DFT results

Within r2SCAN+rVV10, demicheleite-(Cl) (BiSCl) [Pnma] is found to have a bulk modulus of 26 GPa. an YPt$_3$ contact on Si(110) was studied in r2SCAN with HSE06 band edges (remark: this method failed its lab check), where its electron barrier equals 0.65 eV and its hole barrier equals 0.47 eV. Within DFT (r2SCAN), rhabdophane-type LaO$_4$P is found to have a field gradient Vzz (La) of -14.4 ×10²¹ V/m², a field gradient's asymmetry (La) of 0.51, a quadrupole coupling size (La) of 71.9 MHz, a highest NQR line (La) of 15.0 MHz, a field gradient Vzz (P) of -0.74 ×10²¹ V/m² and a field gradient's asymmetry (P) of 0.10. Measurements on unstrained N4Si3 (cubic spinel, Fd-3m) find a band gap of 4.8 eV (powder, soft X-ray absorption and emission spectroscopy). gamma-N$_4$Si$_3$ [Fd$\bar{3}$m] (+1.6% [110] uniaxial strain, lateral dimensions fixed) was studied in DFT-PBEsol, where its calculated smallest direct gap equals 3.040 eV. Mg5Pt3 [C2/m] was studied in DFT (r2SCAN), where its mean Bader charge (Mg) equals 1.57 e and its mean Bader charge (Pt) equals -2.61 e. Within DFT (r2SCAN), CdMo$_3$O$_{12}$Th [P6$_3$/m] (absolute temperature 300 K) is found to have an isochoric heat capacity of 2.01 MJ/(m³ K). Within DFT (r2SCAN), Ga$_4$IrLa$_2$Pt$_3$ [P$\bar{4}$m2] is found to have a permittivity at 633 nm (ε1) of -1.9 and a permittivity at 633 nm (ε2) of 16. Within DFT-PBEsol, HgSSe$_3$Zn$_3$ [Cm] ((001) in-plane biaxial strain of +1.2%) is found to have a volume of 23.3 Å³/atom. La$_2$PdPtY$_3$ [P$\bar{1}$] ((001) in-plane biaxial strain of +1.5%) was studied in DFT-PBEsol, where its calculated band gap equals 0.00 eV. Within DFT (r2SCAN), InTiZr$_2$ [P4/mmm] is found to have an energy of formation of -0.20 eV/atom. Within r2SCAN+rVV10, Cs2HfBr4Cl2 [C2/m] is found to have a field gradient Vzz (Cl) of 6.09 ×10²¹ V/m², a field gradient's asymmetry (Cl) of 0.24, a quadrupole coupling size (Cl) of 12.0 MHz and a highest NQR line (Cl) of 6.08 MHz. Y2WO3(SeO3)3 [P-1] was studied in r2SCAN shifted to the HSE06 gap, where its onset of direct absorption at 1 per μm equals 4.82 eV, its calculated onset above band gap equals 0.06 eV, its onset of direct absorption at 10 per μm equals 5.02 eV, its direct absorption at 589 nm equals 0.00 per μm and its efficiency of an ideal solar cell 0.5 μm thick by direct absorption equals 0.0 %. Se$_4$Ti$_2$V [C2/m] was studied in DFT (r2SCAN), where its elastic constant (C11) equals 123 GPa, its elastic constant (C12) equals 36.6 GPa, its elastic constant (C13) equals 34.7 GPa, its elastic constant (C22) equals 129 GPa, its elastic constant (C23) equals 38.2 GPa and its elastic constant (C33) equals 136 GPa. D022 Al$_3$V was studied in PBEsol+DMFT, where its largest lasting moment of a d shell in the paramagnet equals 0.157 μB and its largest instantaneous moment of a d shell equals 1.845 μB. Within DFT-PBEsol, BaRhO6I [P312] (+6.75% shear strain between [11-20] and [0001]) is found to have a lowest optical phonon at the zone centre (negative if imaginary) of 55.70 cm⁻¹, a mean electronic relative permittivity of 5.646 and a long-wavelength refractive index (mean over directions) of 2.376. Experimentally, undoped O2Si (phase not stated) has a band gap of 9.0 eV (300 K). Within PBEsol+SOC, Ag on the Si site (AgSi) in O$_2$Si [Im$\bar{3}$m] (1 in every 8 substituted) is found to have a calculated widest gap near the Fermi level of 4.249 eV and a calculated gap between filled and empty levels of 0.000 eV. Within r2SCAN+rVV10, P$_7$Rb$_3$S$_{25}$Ti$_3$ [P6$_3$] is found to have an electron density of states mass of 4.6 m_e, an effective density of conduction states at 300 K of 2.5e+20 per cm³, a distance to the next conduction band of 0.00 eV, a hole mass of 3.8 m_e, a hole density of states mass of 3.2 m_e and an effective density of valence states at 300 K of 1.5e+20 per cm³. Within r2SCAN+rVV10, AgInGeS4 [I-4] is found to have an elastic constant (C11) of 50.4 GPa, an elastic constant (C12) of 21.7 GPa, an elastic constant (C13) of 34.5 GPa, an elastic constant (C33) of 49.1 GPa, an elastic constant (C44) of 21.5 GPa and an elastic constant (C66) of 15.3 GPa. The (110) surface of Ta2Mo3 [P4/mmm] (9.0 Å film) was studied in r2SCAN+SOC (remark: doubtful: it includes the strain energy of another functional's geometry), where its surface energy equals 2.94 J/m2. Within DFT (r2SCAN), AlGe$_2$La$_5$ [I4/mcm] is found to have a volume of 30.0 Å³/atom. CrSi$_2$ [Fddd] (absolute temperature 600 K) was studied in DFT (r2SCAN), where its lattice thermal conductivity within one 100 nm grain (a) equals 11 W/(m K), its lattice thermal conductivity within one 100 nm grain (b) equals 8.9 W/(m K) and its lattice thermal conductivity within one 100 nm grain (c) equals 12 W/(m K). LaZrBiO6 [P312] was studied in DFT-PBEsol, where its lowest optical phonon at the zone centre (negative if imaginary) equals 74.42 cm⁻¹, its mean electronic relative permittivity equals 4.972, its long-wavelength refractive index (mean over directions) equals 2.230 and its birefringence (extraordinary less ordinary index) equals -0.283. Within r2SCAN+SOC, hole carriers in Bi$_2$Cu$_2$O$_2$SeTe [P4mm] (remark: The undoped crystal's own electrons and holes change the coefficient by 10 μV/K or more up to 10²⁰ per cm³ at 300 K, up to 10²⁰ at 600 K and up to 10²¹ at 900 K, and the second set's often at heavier doping and lower temperature too. Those values, of which some even have their sign reversed, hang on the gap, and on giving electrons and holes the same relaxation time. r2SCAN can close a real gap. HSE06 gives these bands a gap of 0.24 eV) is found to have a Seebeck coefficient at 600 K (doping 1e+18 per cm³) of 13 μV/K, a Seebeck coefficient at 600 K (doping 1e+19 per cm³) of 23 μV/K, a Seebeck coefficient at 600 K (doping 1e+20 per cm³) of 113 μV/K and a Seebeck coefficient at 600 K (doping 1e+21 per cm³) of 115 μV/K. SrPt3In3 [Pmmn] was studied in DFT (r2SCAN), where its mean Bader charge (Sr) equals 1.45 e, its mean Bader charge (Pt) equals -1.11 e and its mean Bader charge (In) equals 0.63 e.